DFT results

Calculations on AgVF6 in R-3, rhombohedral with r²SCAN yield an energy above hull (E_hull) of 0.0 meV per atom, an atomization energy per atom of 4.16 eV per atom and a crystal density of 4.08 g/cm3.
With r2SCAN+rVV10, we obtain for CsTl4Cl5 in Immm an energy above hull (E_hull) of 46 meV per atom, an atomization energy per atom of 3.07 eV per atom, a crystal density of 5.53 g/cm3 and a heat of formation with spin-orbit effects included of -1.323 eV per atom.
Calculations on Ba(AsF3)(AsF6)2 in P212121, orthorhombic with r²SCAN yield an energy above hull (E_hull) of 0.0 meV per atom, an atomization energy per atom of 3.90 eV per atom and a crystal density of 3.55 g/cm3.
Calculations on FrGdZnSe3 in Cmcm, orthorhombic with r2SCAN+rVV10 yield an energy above hull (E_hull) of 0.0 meV per atom, a crystal density of 6.13 g/cm3 and a heat of formation with spin-orbit effects included of -1.619 eV per atom.
With r2SCAN+U+rVV10, we obtain for Pb2FeO2BrCl in Cm, monoclinic an energy above hull (E_hull) of 0.0 meV per atom, a crystal density of 7.09 g/cm3 and a heat of formation with spin-orbit effects included of -1.294 eV per atom.
With r²SCAN, we obtain for CeTiO4 in P2/c an energy above hull (E_hull) of 28 meV per atom, an atomization energy per atom of 6.83 eV per atom and a crystal density of 5.80 g/cm3.
With r2SCAN+rVV10, we obtain for Na2AgRhBr6 in R3, rhombohedral an energy above hull (E_hull) of 53 meV per atom, an atomization energy per atom of 2.99 eV per atom and a crystal density of 4.72 g/cm3.
Calculations on LaBi3Fe4O12 in Pm, monoclinic with r2SCAN+U yield an energy above hull (E_hull) of 21 meV per atom, a crystal density of 8.11 g/cm3 and a heat of formation with spin-orbit effects included of -1.769 eV per atom.
Calculations on KCoFe2Cl8 in P1, triclinic with r2SCAN+U+rVV10 yield an energy above hull (E_hull) of 75 meV per atom and a crystal density of 2.68 g/cm3.
Calculations on In2GaPuI6 in R3 with r2SCAN+rVV10 yield an energy above hull (E_hull) of 79 meV per atom, an atomization energy per atom of 2.85 eV per atom, a crystal density of 5.03 g/cm3 and a heat of formation with spin-orbit effects included of -0.753 eV per atom.
With r²SCAN, we obtain for CoSi3P3 in P21, monoclinic an energy above hull (E_hull) of 0.0 meV per atom, an atomization energy per atom of 4.45 eV per atom and a crystal density of 3.65 g/cm3.
Calculations on FrYSe4 in P4/nbm, tetragonal with r2SCAN+rVV10 yield an energy above hull (E_hull) of 0.0 meV per atom, a crystal density of 5.83 g/cm3 and a heat of formation with spin-orbit effects included of -1.358 eV per atom.
With r²SCAN, we obtain for YAg3Sc2S6 in C2/m an energy above hull (E_hull) of 31 meV per atom, an atomization energy per atom of 4.65 eV per atom and a crystal density of 4.45 g/cm3.
Calculations on K2WCl6 in C2/m, monoclinic with r2SCAN+U+rVV10 yield an energy above hull (E_hull) of 0.0 meV per atom and a crystal density of 3.36 g/cm3.
With r2SCAN+rVV10, we obtain for YAsS4 in P-1 an energy above hull (E_hull) of 67 meV per atom, an atomization energy per atom of 4.31 eV per atom and a crystal density of 3.30 g/cm3.
With r2SCAN+rVV10, we obtain for C9H7BrCl3N3 in P21, monoclinic an energy above hull (E_hull) of 326 meV per atom, an atomization energy per atom of 4.61 eV per atom and a crystal density of 1.98 g/cm3.
Calculations on C3H6N7NaO2 in C2/c, monoclinic with r2SCAN+rVV10 yield an energy above hull (E_hull) of 222 meV per atom, an atomization energy per atom of 4.41 eV per atom and a crystal density of 1.72 g/cm3.
With r²SCAN, we obtain for Ra2La2Cu2Ti2O11 in P4/mmm, tetragonal an energy above hull (E_hull) of 0.0 meV per atom, an atomization energy per atom of 6.02 eV per atom, a crystal density of 7.43 g/cm3 and a heat of formation with spin-orbit effects included of -2.904 eV per atom.
With r2SCAN+rVV10, we obtain for Ba4In2O7 in Cmcm, orthorhombic an energy above hull (E_hull) of 89 meV per atom, an atomization energy per atom of 5.07 eV per atom and a crystal density of 6.10 g/cm3.
With r²SCAN, we obtain for Tb(SO4)(OH) in P21/c, monoclinic (remark: 4f levels left out) an energy above hull (E_hull) of 0.0 meV per atom and a crystal density of 5.08 g/cm3.
With r2SCAN+U, we obtain for Ag2CoCl6 in P21/c, monoclinic an energy above hull (E_hull) of 25 meV per atom and a crystal density of 3.80 g/cm3.
Calculations on KBaRhO3 in C2/m, monoclinic with r²SCAN yield an energy above hull (E_hull) of 27 meV per atom, an atomization energy per atom of 4.55 eV per atom and a crystal density of 5.18 g/cm3.
With r²SCAN, we obtain for spinel HgAl2S4 an energy above hull (E_hull) of 19 meV per atom, an atomization energy per atom of 3.75 eV per atom, a crystal density of 4.63 g/cm3 and a heat of formation with spin-orbit effects included of -0.976 eV per atom. Experimentally, it has a density of 4.68 g/cm³ (spinel, metastable high-pressure phase, X-ray density).
With r²SCAN, we obtain for orthorhombic perovskite SrPbO3 an energy above hull (E_hull) of 0.0 meV per atom, an atomization energy per atom of 4.56 eV per atom, a crystal density of 7.71 g/cm3 and a heat of formation with spin-orbit effects included of -1.883 eV per atom. Measurements on SrPbO3 (Pnma) find a density of 7.79 g/cm³ (orthorhombic distorted perovskite) and a formation enthalpy of -949.4 kJ/mol (powder, 298.15 K, isoperibol solution calorimetry in 6M HCl).